ordered Sc3Se0.5S1.5 [P21/m]; r²SCAN; bulk modulus: 87 GPa
CaAuGe [Imm2]; r²SCAN; states at Fermi level with spin-orbit coupling: 0.26 per eV per atom
LiTl2RhBr6 [P-3m1]; r2SCAN+rVV10; mean on site force constant (Li): 28 N/m; mean on site force constant (Tl): 14 N/m; mean on site force constant (Rh): 274 N/m; mean on site force constant (Br): 71 N/m
Zr4PdHg [P4/mmm]; PBEsol+DMFT; calculated band gap: 0.0 eV
Sn3Br2I4 [P-3m1]; HSE06; calculated smallest direct gap: 2.246 eV
C6H3I3 [P212121]; mTASK; hole mass (harmonic mean over directions): 2.382 m_e
Lu2GeO5 [C2/c], at T = 600 K; r²SCAN; lattice thermal conductivity (a): 1.7 W/(m K); lattice thermal conductivity (b): 1.6 W/(m K); lattice thermal conductivity (c): 1.5 W/(m K)
In6MoO12 [R-3], self-localized electron; r²SCAN; trapping energy: 0.64 eV; level below conduction band: 1.54 eV; distortion energy: 0.90 eV
Cs2LaPrSe4 [P2/m]; r2SCAN+rVV10; field gradient Vzz (La): 4.20 ×10²¹ V/m²; field gradient's asymmetry (La): 0.01; quadrupole coupling size (La): 20.9 MHz; highest NQR line (La): 4.48 MHz
GaAlO3 [R32]; HSE06; calculated band gap: 6.0 eV [experimental value: GaAlO3 (alloy, R-3c): band gap 6.45 eV (film, XPS energy-loss onset)]
NiMnFeS3 [P21/m]; r2SCAN+rVV10; bulk modulus: 34 GPa
Zr4IrSi [P4/mcc]; r²SCAN; mean Bader charge (Zr): 0.97 e; mean Bader charge (Ir): -2.15 e; mean Bader charge (Si): -1.75 e
Ba2Sr4PbFe4O10Cl6 [P4/mmm]; r2SCAN+U; largest atomic moment: 3.81 μB; magnetisation: 0.00 T; lead of parallel spins over the best other order: -278 meV per magnetic atom
Na2NpSbTe4 [P2/m]; r2SCAN+rVV10 shifted to the HSE06 gap; calculated onset above band gap: 0.53 eV; onset of direct absorption at 10 per μm: 2.42 eV; direct absorption at 589 nm: 3.1 per μm; efficiency of an ideal solar cell 0.5 μm thick by direct absorption: 18.1 %
InSbTe4 [C2/m]; r2SCAN+rVV10; elastic constant (C11): 82.5 GPa; elastic constant (C12): 58.7 GPa; elastic constant (C13): 23.6 GPa; elastic constant (C22): 90.5 GPa; elastic constant (C23): 26.0 GPa; elastic constant (C33): 55.3 GPa
SbO(PO4) [P212121]; r²SCAN; mean Bader basin volume (Sb): 8.5 Å³; mean Bader basin volume (P): 2.7 Å³; mean Bader basin volume (O): 15.0 Å³
K2BaPbF8 [P2/m]; r²SCAN; energy above hull: 51 meV/atom; cohesive energy: 4.10 eV/atom; density: 4.50 g/cm³; formation energy with spin-orbit coupling: -2.943 eV/atom
BaLa2Zn6 [P6/mmm]; r²SCAN; field gradient Vzz (Ba): 7.95 ×10²¹ V/m²; field gradient's asymmetry (Ba): 0.00; quadrupole coupling size (Ba): 45.4 MHz; highest NQR line (Ba): 22.7 MHz; field gradient Vzz (La): -0.75 ×10²¹ V/m²; field gradient's asymmetry (La): 0.00
HfTiAuN [Cmcm]; r²SCAN; reflectance (450 nm): 49 %; reflectance (550 nm): 51 %; reflectance (633 nm): 54 %; reflectance (650 nm): 55 %
PbB4O7 [Pmn21], vacant O site, 2a site at x = 0, y = 0.76, z = 0.39, growth conditions giving the lowest defect formation energy; r2SCAN with HSE06 band edges (remark: further charges may be stable); formation energy with Fermi level at valence band top (charge +2): -3.89 eV; formation energy with Fermi level at valence band top (charge +1): 0.06 eV; formation energy with Fermi level at valence band top (charge 0): 3.30 eV
CrMn2Rh [P4/mmm]; r²SCAN (remark: metallic, and in good metals electrons carry most of the heat); bulk over shear modulus: 1.66; longitudinal sound speed: 5.56 km/s; transverse sound speed: 3.21 km/s; mean sound speed: 3.57 km/s; Debye temperature: 440 K; minimum lattice thermal conductivity: 1.1 W/(m K)
YFe4Si2 [Pnnm], neutral vacant Si site, under silicon-rich conditions; r²SCAN; unrelaxed formation energy: 3.36 eV; change of net moment: 0.9 μB
YNiBe2 [R-3m]; r²SCAN; formation energy: -0.2 eV per atom
Zn2GeSiN4 [P21]; r²SCAN; refractive indices for light polarised (at θ = 66° from z and φ = 0° from x): 2.248; refractive indices for light polarised (at θ = 24° from z and φ = 180° from x): 2.262; refractive indices for light polarised (along b): 2.274